| compound | symmetry | case | theory | remark | result | experiment |
|---|---|---|---|---|---|---|
| orthorhombic Ca3 Se5 Si1 | Pmn2<sub>1</sub>, No. 31 | - | r²SCAN | - | calculated VBM–CBM gap 1.59 eV | - |
| BaZr(PO4)2 | P-3 | - | r²SCAN | - | C<sub>11</sub> 79.2 GPa; C<sub>12</sub> -9.0 GPa; C<sub>13</sub> 30.4 GPa; C<sub>33</sub> 79.9 GPa; C<sub>44</sub> 38.3 GPa; C<sub>14</sub> 7.5 GPa | - |
| monoclinic B2 K2 S7 | C2/c, No. 15 | 300 K | r²SCAN | - | phonon thermal conductivity in the a direction inside one 100 nm grain 1.1 W/m-K; grain-interior phonon thermal conductivity parallel to b at 100 nm grain size 0.59 W/m-K; intragranular κ<sub>lat</sub> along the c axis (grain size 100 nm) 0.78 W/m-K | - |
| D022 VAl3 | I4/mmm | (101) surface | r²SCAN | - | surface formation energy 2.03 J m-2 | - |
| AlAs0.125Sb0.875/GaSb on GaSb(001) | - | - | HSE06 + SOC | - | barrier height for electrons going from the first layer to the second layer -0.405 eV; barrier height for holes going from the first layer to the second layer -0.514 eV; calculated bandgap of the first layer 1.508 eV; calculated bandgap of the second layer 0.589 eV | - |
| AcZn2AlSi | Imm2 | - | r²SCAN | - | R(450 nm) 60 %; R(550 nm) 54 %; R(633 nm) 53 %; R(650 nm) 53 % | - |
| ZnCu2Al3 | P4/mmm | - | SevenNet-0 (machine-learned potential) | doubtful: it relaxed to a cell whose proportions differ from the given one's by over 8% | lowest Γ-point phonon frequency excluding acoustic modes (imaginary reported as negative) 85.92 1/cm | - |
| orthorhombic Hf3 N4 | Pnma, No. 62 | - | HSE06 | - | calculated E<sub>g</sub>^dir 1.13 eV; calculated band gap including spin-orbit coupling 1.06 eV | Hf3 N4 (I-43d): band gap = 1.8 eV (at an unstated temperature, by x-ray absorption and emission) |
| hexagonal Co4 Cu1 Pt1 | P-6, No. 174 | - | PET-OMat-S (machine-learned potential) | - | enthalpy of formation 0.02 eV per atom | - |
| tetragonal Ag2 Cd1 Si1 Te4 | I-42m, No. 121 | - | r²SCAN | - | density 5.71 g cm⁻³; energy relative to competing phases 4 meV atom⁻¹; cohesive energy per atom 2.79 eV per atom | - |
| monoclinic Ga2 Mn3 O8 | C2/m, No. 12 | - | Meep, on r²SCAN+U with the gap of HSE06 | - | WGP ER (λ = 248 nm) 17.6 dB; WGP transmission T (λ = 248 nm) 56 % | - |
| Pd<sub>3</sub>Te<sub>2</sub>(010) (Cmcm) deposited on RuS<sub>2</sub>(100) (Pa-3) | - | - | r²SCAN+rVV10 | - | shortest nearest-neighbor distance across the interface 2.30 Å | - |
| tetragonal B2 N1 Rh2 Sr1 | I4/mmm, No. 139 | - | r²SCAN | - | C<sub>abs</sub>/V of a small sphere in water (400–700 nm) 18 μm²/μm³; C<sub>abs</sub>/V of a small sphere in water (700–1350 nm) 6.9 μm²/μm³ | - |
| cubic Dy2O3 | - | B substituting for Dy, site 8a at 0 0 0 | DD-RSH-CAM | - | zero-phonon line energy E<sub>ZPL</sub> for capture of an electron by the defect with charge +1 4.56 eV; relaxation energy for electron capture in charge state +1 1.48 eV; avg. phonon energy (e⁻ capture at q = +1) 44 meV; lower bound on the Huang–Rhys factor S for electron capture in charge state +1 33.7; classical activation energy for non-radiative electron capture by a centre of charge +1 1.61 eV; PL peak position for radiative electron capture by the +1 charge state 3.08 eV | - |
| monoclinic ZrO<sub>2</sub> | - | Ca<sub>Zr</sub>–Ca<sub>Zr</sub> | PBE0 | - | pairing energy for Ca<sub>Zr</sub><sup>-2</sup> + Ca<sub>Zr</sub><sup>-2</sup> → (Ca<sub>Zr</sub>–Ca<sub>Zr</sub>)<sup>-4</sup> (> 0 is attractive) -0.65 eV | - |
| monoclinic Fe2 La3 O10 | C2/m, No. 12 | - | r²SCAN+U | - | B<sub>0</sub> 124 GPa | - |